DFT results

When a Heusler InAu<sub>2</sub>Yb(110) slab is calculated with r2SCAN+rVV10, the specific surface energy is 1.1 J/m².
We ran r²SCAN on PtAg7 (space group Fm-3m) and found that its computed E<sub>gap</sub> is 0.0 eV.
When interstitial Te in Hg2BeTe3 (space group Cmc21) (in the growth that favours it most) is calculated with r2SCAN+rVV10 with HSE06 band edges, the defect formation energy ΔH<sub>D</sub>,q (q = +2, E<sub>F</sub> = E<sub>V</sub>) is 1.71 eV, the defect formation energy ΔH<sub>D</sub>,q (q = +1, E<sub>F</sub> = E<sub>V</sub>) is 1.77 eV, the defect formation energy ΔH<sub>D</sub>,q (q = 0, E<sub>F</sub> = E<sub>V</sub>) is 1.93 eV, the defect formation energy ΔH<sub>D</sub>,q (q = -1, E<sub>F</sub> = E<sub>V</sub>) is 3.88 eV and the defect formation energy ΔH<sub>D</sub>,q (q = -2, E<sub>F</sub> = E<sub>V</sub>) is 4.79 eV.
We ran HSE on Hg3 Mg2 S1 Se1 Te3 (space group #20) (on the lattice of Mg2Cd3SeSTe3) and found that its computed lowest direct bandgap is 1.054 eV.
When V<sub>4</sub>CaO<sub>8</sub> (space group C2/m) is calculated with HSE, the largest unsigned sphere-projected magnetic moment among vanadium sites is 1.50 Bohr magnetons.
We ran GGA-PBEsol on the Pt<sub>Al</sub> defect (site 1 of 3) in Al<sub>5</sub>Mo (space group P6<sub>3</sub>22) (1 out of 30) and found that its near-Fermi-level density of states (DOS, window half-width ≈ 0.4 eV) is 0.350 states/eV per atom.
We ran r2SCAN+rVV10 on Ag2SiTeO6 (space group R3) and found that its harmonic mean of the directional hole effective masses is 1.636 m_0.
When bixbyite indium(III) oxide (space group Ia-3) (spin-unpolarized) is calculated with r²SCAN, the mean atomic volume is 13 A^3/atom. In experiments on In2O3 (Ia-3), the volume is 12.94 Å³/atom (diffraction).
We ran PBE0 on SrBrF<sub>5</sub> (space group P2<sub>1</sub>/m) and found that its computed minimum direct band gap is 6.24 eV, its computed E<sub>g</sub> (with SOC) is 6.14 eV, its crystallographic density D<sub>x</sub> is 3.18 g cm⁻³ and its energy relative to competing phases is 24 meV atom⁻¹.
We ran r2SCAN+rVV10 with HSE06 band edges on PbFCl-type CaHBr (001) on tetragonal SmSF (001) (remark: 4f levels left out) and found that its valence band offset ΔE<sub>v</sub> (positive if lower in SmSF) is -0.642 eV and its conduction band offset ΔE<sub>c</sub> (positive if lower in SmSF) is 2.47 eV.
We ran r2SCAN+rVV10 on Bi<sub>2</sub>Sr<sub>6</sub>AsI<sub>3</sub> (space group C2/m) and found that its 4p orbital population per As atom (occupied states) is 5.0, its As 4p-band center vs. VBM (occupied states) is -1.03 eV, its 5p orbital population per I atom (occupied states) is 5.7 and its I 5p-band center vs. VBM (occupied states) is -4.06 eV.
When Cr2NiIr2 (space group C2/m) is calculated with r2SCAN+SOC, the orbital magnetic moment of chromium with spins along [0.60 0 1] is 0.038 Bohr magnetons and the Cr orbital moment for magnetization along [2 0 −1] is 0.043 Bohr magnetons.
We ran r2SCAN+rVV10 on cinnabar (mercuric sulfide) (space group P3<sub>2</sub>21) (remark: without LO-TO splitting) and found that its top zone-centre optical mode is 339 cm-1. Experiment gives it a highest zone-centre phonon of 342 cm⁻¹ (Raman and infrared spectroscopy).
We ran r²SCAN on SnPd<sub>5</sub>Mn (space group P4/mmm) and found that its magnetic moment is 0.6 μB/atom.
We ran r²SCAN on Bi<sub>2</sub>BaO<sub>5</sub> (space group Cmcm) and found that its 2p orbital population per O atom (occupied states) is 5.0 and its centroid of the occupied O 2p PDOS (E<sub>F</sub> = 0) is -3.04 eV.
We ran r²SCAN on Zr<sub>4</sub>C<sub>3</sub>O (space group Cmmm) and found that its clean-limit λ<sub>L</sub> (r2SCAN, SOC-corrected where applicable) is 48 nm, its coherence length ξ of the defect-free superconductor from r2SCAN, with any correction for spin-orbit interaction is 1139 nm, its r2SCAN λ⟨ω²⟩ with spin-orbit correction where applied is 867 meV² and its logarithmic moment ω<sub>log</sub> of the Eliashberg spectral function at the r2SCAN level, after any spin-orbit correction is 37.4 meV.
When C11H14BCoF4 (space group Cc) is calculated with r2SCAN+rVV10 shifted to the HSE06 gap, the static refractive index n(0) is 1.71, the high-frequency dielectric constant is 2.94, the optical constant n at 589 nm is 1.75, the long-wavelength birefringence is 0.135, the birefringence (λ = 589 nm) is 0.173 and the constringence is 26.
We ran r2SCAN+D3 on rhenium tetraboride (space group P6<sub>3</sub>/mmc) and found that its formation energy per atom is -0.2 eV per atom.
When a CrZr<sub>5</sub>Sb<sub>2</sub>(100) slab (space group I4/mcm) is calculated with r²SCAN, the specific surface energy is 1.3 J/m².
We ran r²SCAN on a BeMgO<sub>2</sub>(010) slab (space group Pna2<sub>1</sub>) (O termination above MgBe) and found that its specific surface energy is 1.3 J/m².
When Sc<sub>3</sub>MgNOF<sub>12</sub> (space group R3m) is calculated with r2SCAN+rVV10, the crystallographic density D<sub>x</sub> is 2.29 g cm⁻³, the energy relative to competing phases is 56 meV atom⁻¹ and the cohesive energy (E<sub>coh</sub>) is 5.35 eV per atom.
We ran r²SCAN on PdFe2Te4 (space group C2/m) (spins up-up-down-down) (remark: doubtful) and found that its relative energy ΔE (FM start = 0) is -41.41 meV per Fe atom.
When HSF (space group P2<sub>1</sub>2<sub>1</sub>2<sub>1</sub>) is calculated with PBEsol+D3(BJ) (remark: doubtful: it relaxed to a cell whose proportions differ from the given one's by over 8%), the mean atomic volume is 11 A^3/atom.
We ran r²SCAN on La2MgPd3Ge4 (space group P-4m2) and found that its C11 is 158 GPa, its C12 is 56.6 GPa, its C13 is 85.6 GPa, its C33 is 141 GPa, its C44 is 54.4 GPa and its C66 is 35.4 GPa.